First-principles data

formula	space group	system	method	remark	result	measured
orthorhombic Cu2ZnSiSe2S2	Fmm2, orthorhombic	-	r²SCAN	-	S-site V_zz 9.93 ×10²¹ V/m²; η of the EFG at S 0.22; S NQCC (absolute value) 16.7 MHz; highest NQR transition frequency for S 8.40 MHz	-
trigonal TlCdRhCl6	P312, trigonal	+1% biaxial strain in the (10-10) plane, other dimensions held	SCAN+rVV10	-	ΔE vs. the undeformed cell 0.438 meV atom⁻¹; ⟨σ_∥⟩ (tension positive) 0.568 GPa	-
rhombohedral CdZnTeSe	R3m, rhombohedral	-	HSE06 with spin–orbit coupling	-	intrinsic electrical conductivity divided by the relaxation time at 900 K 0.00063 ×10¹⁸ per Ω m s	-
CdZn4O5	I-4m2	Zn on Cd's site, in the growth that favours it most	r2SCAN with HSE06 band edges	Its formation energy is below zero at every Fermi level, so either the crystal takes up this defect in bulk, or a competing phase that would limit it isn't listed	formation energy in the 0 charge state with the Fermi level at the valence band maximum -0.23 eV	-
CaCoAuSiGe	Imm2	1 + 1 superlattice	PET-OMat-S (machine-learned potential)	-	θ_D^el 296.1 K	-
trigonal Sr2GeN2F2	P-3m1, trigonal	-	r2SCAN+D3(BJ)	-	lowest zone-centre optic mode frequency (negative when imaginary) 68.72 1/cm; average high-frequency dielectric constant 3.092; long-wavelength index of refraction (isotropic average) 1.758	-
orthorhombic UPt	Cmcm, orthorhombic	-	r²SCAN	metallic, and in good metals electrons carry most of the heat	K/G 3.81; longitudinal sound velocity 3.16 km/s; S-wave velocity V_S 1.40 km/s; average speed of sound 1.58 km/s; Debye temperature T_D 165 K; minimum phonon thermal conductivity 0.41 W/(m K)	-
trigonal CaGaSiH	P3m1, trigonal	-	r²SCAN	-	m_e* 0.28 m_0	-
amorphous SiN (atomic ratio Si:N = 90:10, 2.528 g/cm3)	-	-	r2SCAN+rVV10	a learned potential made the glass	glass-limit thermal conductivity at 300 K from Cahill's formula 1.1 W/(m K); high-temperature minimum thermal conductivity (Cahill model) 1.4 W/(m K); v_L 7.97 km/s; transverse speed of sound 4.43 km/s	-
trigonal LiTlRuBr6	P312, trigonal	-	r2SCAN+rVV10	-	spacing between the uppermost valence band and the next one of like spin 0.14 eV	-
1T'-MoTe2 (001) grown on orthorhombic Ag3PS4 (110)	-	-	r2SCAN+rVV10	-	minimum distance across the interface d_min 2.84 Å; interface dipole Δ -0.75 eV	-
tetragonal Sr2Ag3Zn4Ga	P-4m2, tetragonal	-	r²SCAN	-	number of electrons in occupied 4p states per Ga atom 3.3; E_F-referenced center of mass of the occupied Ga 4p partial DOS -2.35 eV	-
BiNbO4	Cmc21	-2% uniaxial strain along [010]	r²SCAN	-	average volume per atom 13.7 A^3/atom	unstrained BiNbO4 (P-1): volume 13.55 Å³/atom (diffraction)
Mn6Fe2W3O18	P1	-	r2SCAN+U	-	crystal density 6.37 g/cm^3; energy relative to competing phases 42 meV atom⁻¹	-
orthorhombic TaVSn	Cmcm, orthorhombic	-	r²SCAN	-	number of electrons in occupied 5d states per Ta atom 4.2; E_F-referenced center of mass of the occupied Ta 5d partial DOS -2.25 eV; number of electrons in occupied 3d states per V atom 4.0; E_F-referenced center of mass of the occupied V 3d partial DOS -1.75 eV; number of electrons in occupied 5s states per Sn atom 1.3; E_F-referenced center of mass of the occupied Sn 5s partial DOS -8.56 eV	-
monoclinic Rb2Cu2ThTe4	C2/m, monoclinic	-	r2SCAN+rVV10	-	number of electrons in occupied 4p states per Rb atom 6.0; VBM-referenced center of mass of the occupied Rb 4p partial DOS -11.95 eV; number of electrons in occupied 3d states per Cu atom 9.8; VBM-referenced center of mass of the occupied Cu 3d partial DOS -2.15 eV; number of electrons in occupied 6d states per Th atom 2.5; number of electrons in occupied 5f states per Th atom 0.6	-
tetragonal RuB (ruthenium monoboride)	I41md, tetragonal	-	r²SCAN	-	crystal density 9.177 g/cm^3; avg. NN distance r_NN 2.168 Å; a 2.835 Å; unit-cell edge length c 10.08 Å; closest interatomic contact involving ruthenium 2.168 Å	-
NaMn2(PO4)(P2O7)	C2/c	temperature: 300	Boltzmann equation in r2SCAN	-	mean relative spectral width of the phonon modes at 300 K from Boltzmann transport theory at the r²SCAN level 4.75 %; Wigner coherence term as a fraction of the total lattice thermal conductivity at 300 K (r2SCAN, Boltzmann transport) 38.58 %	-
hexagonal Sc3SnO2	P63/mmc, hexagonal	+0.75% shear strain between [0001] and [1-100]	r²SCAN	-	DOS near E_F (about ±0.4 eV) 0.460 states/eV per atom; ΔE vs. the undeformed cell 0.217 meV atom⁻¹; τ_shear 0.638 GPa	-
Y2NiAuAl6	P4mm	-	r²SCAN	-	partial DOS of Y 4d states at E_F per eV and Y atom 0.65; partial DOS of Ni 3d states at E_F per eV and Ni atom 0.32; partial DOS of Au 5d states at E_F per eV and Au atom 0.065; partial DOS of Al 3p states at E_F per eV and Al atom 0.24	-
monoclinic lithium iron silicate	P21/c, monoclinic	at 600 K	r2SCAN+U	-	phonon thermal conductivity 4.2 W/(m K); κ_lat without phonon-isotope scattering 4.2 W/(m K); κ_L at 100 nm grain size 3.2 W/(m K); phonon thermal diffusivity 1.2 mm²/s; isochoric volumetric heat capacity 3.54 MJ/(m³ K); anharmonic phonon line width in % of frequency (heat-capacity-weighted average) 3.7	-
tetragonal Mg3PtAg2	P4/mmm, tetragonal	-	SevenNet-0 (machine-learned potential)	-	average volume per atom 17.9 A^3/atom	-
monoclinic CaH4O2Br2	C2/m, monoclinic	-	LDA	-	harmonic average of the effective mass of holes over crystal directions 1.487 m_0	-
wurtzite gallium nitride	-	+3% biaxial strain in the (10-10) plane, other dimensions held	PBE0	-	lowest zone-centre optic mode frequency (negative when imaginary) 145.1 1/cm	-